Calculated properties

crystal; space group; system; method; volume [Å³/atom]; expt.
Chevrel-phase UMo₆S₈; -; +2% biaxial strain in the (10-10) plane; PET-OMat-S (machine-learned potential); 18; -
Li₂TiN₂; P3̄m1; -; r2SCAN meta-GGA; 9; -
Sc₂MgHfN; P4/mmm; -; r2SCAN meta-GGA; 18; -
Mn₄FeC₂; C2; -; r2SCAN meta-GGA; 10; -
CaCd5O6; C2/m; -; r2SCAN meta-GGA; 13; -
SiGeS2Se2; C2/m; -; r2SCAN+D3(BJ); 21; -
LaMnCoP2; I-4m2; -; r2SCAN meta-GGA; 17; -
Ca₅Pt₂Au₂; Cmce; -; r2SCAN meta-GGA; 25; -
WC-type zirconium monotelluride; -; -; PET-MAD-S 1.6 (machine-learned potential); 24; volume 23.68 Å³/atom (diffraction)
TaAl2; Pnma; -; PET-OMat-S (machine-learned potential); 16; -
CsMnF₄; P4/n; -; r2SCAN+U; 17; volume 17.45 Å³/atom (293 K, diffraction)
HfZr₆In; Amm2; -1.6% uniaxial strain along [001]; HSE06 hybrid DFT; 23; -
VCu₂Bi; Pm; -; r2SCAN+rVV10; 17; -
V2MoO8; Cmm2; +2% uniaxial strain along [100]; r2SCAN meta-GGA; 13; unstrained V2MoO8 (Cmm2): volume 13.18 Å³/atom (diffraction)
θ-alumina; C2/m; at 6 GPa; PET-OMAD-S (machine-learned potential); 9; Al2O3 (C2/m) at ambient pressure: volume 9.37 Å³/atom (diffraction)
Zr₄Pd₇Ge₆; Im3̄m; -; MACE-MPA-0 (machine-learned potential); 17; -
(SF₆)₇(SeF₆); Im3̄m; -; rev-vdW-DF2; 15; -
SrCuGe; P6₃/mmc; +0.8% biaxial strain in the (11-20) plane; r2SCAN+D3(BJ)-ATM; 23; -
TiGeO₂; Pmma; -; r2SCAN+U; 14; -
Sb₂Se₂ICl; C2/m; -; r2SCAN+D3(BJ); 31; -
Ta₂IrAl₃; P6₃/mmc; at 4 GPa; PET-MAD-S 1.6 (machine-learned potential); 15; -
CsRb₂ReO₄; I4̄2m; -; r2SCAN meta-GGA; 22; -
Ba₇BiSe₅; Cmcm; -; r2SCAN+rVV10; 39; -
BiGaS3; Ama2; -; r2SCAN+rVV10; 26; -